DFT results

With r2SCAN+rVV10, we obtain for KNdS2 (10-14) (R-3m) on top of ZrO2 (110) (Pca2_1) a work of separation of 0.94 J/m², a smallest cross-interface atomic separation of 2.25 Å and an interface dipole Δ of 0.41 eV.
Calculations on Ga_{As} in zinc-blende GaAs in No. 216 (in the growth limit that most favours this defect) with r2SCAN with HSE06 band edges (remark: further charges may be stable) yield a defect formation energy at the valence band maximum (q = 0) of 1.45 eV, a defect formation energy at the valence band maximum (q = -1) of 1.95 eV and a defect formation energy at the valence band maximum (q = -2) of 2.82 eV.
With r²SCAN, we obtain for SnGaIn2 in No. 225 a N(EF) with SOC of 0.44 per eV per atom.
Calculations on TiAsTe in Immm with r²SCAN yield a bulk modulus B of 87 GPa.
Calculations on Sn4Ni in No. 152 with optB88-vdW yield a calculated bandgap energy of 0.00 eV.
Calculations on the (102) surface of LiTa3Os4 in I41/amd with r²SCAN yield a work function of 4.77 eV.
With PET-OMAD-S (machine-learned potential), we obtain for MoV2O8 in No. 12 (at 6 gigapascals) a V/N of 12.0 Å3/atom. Experimentally, MoV2O8 (Cmm2) at ambient pressure has a volume of 13.18 Å³/atom (diffraction).
Calculations on Cs2U3O14Te2 in No. 2 with r2SCAN shifted to the HSE06 gap with spin–orbit coupling yield a refractive index at 589 nm at 4° to the c axis of 1.82, a n (λ = 589 nm, E at 47° to b) of 1.87 and a refractive index for 589 nm light polarised at an angle of 32° to the a-axis of 1.92.
Calculations on AlClBr2 in No. 1 with HSE06+D3(BJ) yield a calculated direct gap Eg,dir of 5.255 eV.
Calculations on MgCaBaAs2 in No. 36 with r2SCAN+rVV10 yield a maximum phonon frequency of 315 1/cm, a frequency of the highest longitudinal optical (LO) mode at the Γ point of 310 1/cm, a mean vibrational frequency of 153 1/cm, an equivalent Debye temperature for the first phonon frequency moment of 294 K, a largest phonon band gap of 0 1/cm and a zero-point energy (ZPE) of 28.5 meV per atom.
Calculations on MoP4O12 in No. 2 with r2SCAN+U yield a C44 of 44.8 GPa, a C55 of 44.8 GPa, a C66 of 47.2 GPa, a C14 of -7.6 GPa, a C15 of 23.2 GPa and a C16 of -24.4 GPa.
Calculations on LiVF5·H2O in No. 5 with the RPA on the spins' coupling (on r2SCAN+U's orbitals) (remark: too small to rank the orders) yield a FM stabilisation energy in the random-phase approximation (RPA) of 0.0 meV per magnetic atom.